DFT results

- CeYCl3 (C2/m): HSE06 hybrid DFT sizes of the largest moments within atomic spheres (Ce) 1.00 μB
- Y$_3$CrO$_6$ (R$\bar{3}$): HSE06 hybrid DFT sizes of the largest moments within atomic spheres (Cr) 2.54 μB
- Ra$_2$Rh$_3$O$_8$ (P$\bar{1}$): HSE06 hybrid DFT sizes of the largest moments within atomic spheres (Rh) 0.51 μB, sizes of the largest moments within atomic spheres (O) 0.16 μB
- Cs$_3$AgCo$_2$Br$_8$ (P$\bar{3}$m1): HSE06 hybrid DFT sizes of the largest moments within atomic spheres (Co) 2.59 μB
- Ca$_2$IrO$_4$ (I4$_1$/acd): HSE06 hybrid DFT sizes of the largest moments within atomic spheres (Ir) 0.50 μB, sizes of the largest moments within atomic spheres (O) 0.10 μB
- Ba$_3$MnGe$_2$O$_8$ (P$\bar{3}$m1): HSE06 hybrid DFT sizes of the largest moments within atomic spheres (Mn) 4.28 μB
- hulsite (Fe$_3$O$_2$(BO$_3$)): HSE06 hybrid DFT sizes of the largest moments within atomic spheres (Fe) 4.06 μB; vs experiment: Fe3O2(BO3) (low-temperature charge-ordered ludwigite, doubled c, Pnma): ordered moment = 3.9 μB (for Fe, 10 K, neutron powder diffraction)
- CuCoCrF$_6$ (P$\bar{3}$1c): HSE06 hybrid DFT sizes of the largest moments within atomic spheres (Co) 2.66 μB, sizes of the largest moments within atomic spheres (Cr) 2.47 μB
- AcFeO$_3$ (Pm$\bar{3}$m): HSE06 hybrid DFT sizes of the largest moments within atomic spheres (Fe) 3.95 μB
- Mg$_3$MnO$_2$(BO$_3$)$_2$ (C2/m): HSE06 hybrid DFT sizes of the largest moments within atomic spheres (Mn) 2.78 μB
- K3SrCe2S6 (C2/m): HSE06 hybrid DFT sizes of the largest moments within atomic spheres (Ce) 0.63 μB